Within PET-OMAD-S (machine-learned potential), tetragonal Sc4ZrCd5 (P4/mmm, no. 123) is found to have a V/N of 21.1 Å³/atom.
La2Ni3Ga (P-6m2) was studied in SevenNet-l3i5 (machine-learned potential), where its V/N equals 20.2 Å³/atom.
Within SCAN+rVV10, rhombohedral InAlO3 (R3c, no. 161) is found to have a V/N of 10.1 Å³/atom.
C6H3N3O9 (P21) was studied in r2SCAN+rVV10, where its V/N equals 10.2 Å³/atom. As measured, it has a volume of 10.94 Å³/atom (293 K, diffraction).
orthorhombic GeSeS (I212121, no. 24) was studied in r2SCAN, where its V/N equals 26.3 Å³/atom.
Within r2SCAN+U+rVV10, NaTlCoCl4 (P21/m) is found to have a V/N of 25.9 Å³/atom.
rhombohedral YScIn2O6 (R3, no. 146) was studied in r2SCAN, where its V/N equals 12.9 Å³/atom.
Within SevenNet-l3i5 (machine-learned potential), tetragonal Sb2Al2NAs3 (P-4m2, no. 115) is found to have a V/N of 24.2 Å³/atom.